Calculated properties

1. InAl2As3 in P3m1: PBEsol lowest optical phonon frequency at Γ (imaginary shown as negative) 46.59 cm⁻¹, orientation-averaged phonon thermal conductivity at 300 K 21.03 W/m-K, phonon thermal conductivity κph in the plane normal to c at 300 K 24.91 W/m-K, lattice contribution to the c-axis thermal conductivity at 300 K 13.27 W/m-K, orientation-averaged phonon thermal conductivity at 300 K for isotopically pure material 21.05 W/m-K
2. TiVF6 in P-31c: PBE mass density 3.35 g cm⁻³, decomposition energy (negative if stable) 29 meV/atom, cohesive energy 5.33 eV per atom
3. Ba3Cd2O3S2 in R3m: r²SCAN+rVV10 valence-band-edge weight projected onto oxygen p orbitals 78 %
4. cubic perovskite CsCaBr3 in Pm-3m: SCAN volume per atom 37 A^3/atom
5. CsAgTe in Pnma: r2SCAN decomposition energy (negative if stable) 27 meV/atom
6. ceria (cerium dioxide), +2% biaxial strain in the (001) plane, other dimensions held: r2SCAN strain energy Es 13.58 meV/atom, mean biaxial stress (tension positive) 8.595 GPa
7. RbMn2SbO in I4mm: r2SCAN volume per atom 23 A^3/atom
8. RbAuSnTe3 in P4cc: r²SCAN+rVV10 incompressibility 17 GPa
9. LaNiBN in P4/nmm: r²SCAN+rVV10 volume per atom 13 A^3/atom; vs measured: volume 13.29 Å³/atom (diffraction)
10. YAg2BiSe4 in Imma: r²SCAN+rVV10 mass density 7.11 g cm⁻³, decomposition energy (negative if stable) 28 meV/atom, cohesive energy 3.86 eV per atom
11. RbTiF4 in P4/mbm: r²SCAN+U maximum local magnetic moment 0.69 μB, net magnetization 0.00 T, energy change from FM to the most stable non-FM ordering -4 meV per magnetic atom
12. wakefieldite (yttrium orthovanadate): PET-OMAD-S (machine-learned potential) second-order elastic constant C44 43.22 GPa, highest Γ-point phonon frequency of the simulation cell 888.7 cm⁻¹, isotropic Poisson ratio (VRH) 0.335, longitudinal wave velocity of the polycrystalline aggregate 6.814 km s⁻¹, vt (polycrystal) 3.397 km s⁻¹, elastic Debye temperature θD 480.9 K; vs measured: C44 48.2 GPa (zircon, 300 K, ultrasonic); YVO4 (I41/amd): Poisson's ratio 0.33 (single crystal, Nd-doped)
13. AuAlTe2 in Pna21: a learned potential, on a structure that the potential relaxed and DFT didn't equilibrium volume V0 from ML force field relaxation only (no DFT relaxation) 28.92 A^3/atom, formation energy from a machine-learning potential on its own relaxed structure without DFT relaxation -0.311 eV per atom, MLP-predicted formation energy with respect to competing phases for a structure relaxed by the MLP only, without DFT 51 meV/atom
14. Rb2PdSe3S3 in Pm: r²SCAN+rVV10 magnetic moment 0.0 Bohr magnetons per atom
15. 3C-silicon carbide in F-43m, +1% biaxial strain in the (001) plane: GFN1-xTB (tight binding) volume per atom 11 A^3/atom; vs measured: unstrained SiC (F-43m): volume 10.35 Å³/atom (diffraction)
16. ThCr2Si2-type BaCu2S2, +3% biaxial strain in the (001) plane: PBEsol (remark: doubtful) mean biaxial stress (tension positive) 3.286 GPa